Values from experiment

Sr (β (hcp), P63/mmc, 2 atoms per cell, high-temperature phase) | measured | cell volume 114.1 Å³
LuMnO3 (Pnma, Z = 4, 8 K, neutron powder diffraction) | measured | cell volume 218.6 Å³
Cu3SbSe4 (tetragonal permingeatite, I-42m, Z = 2, ceramic, XRD) | measured | cell volume 358.8 Å³
CaVO3 (cubic perovskite, Pm-3m, Z = 1) | measured | cell volume 53.16 Å³